Simulation summary

chalcopyrite ZnGeAs2 / r2SCANh / theoretical smallest direct gap: 1.13 eV / theoretical energy gap including spin-orbit interaction: 1.05 eV / density: 5.33 g/cm³ / energy relative to competing phases: -63 meV per atom [experimental value: band gap 1.15 eV, band gap 1.15 eV (chalcopyrite, 300 K), density 5.32 g/cm³ (chalcopyrite)]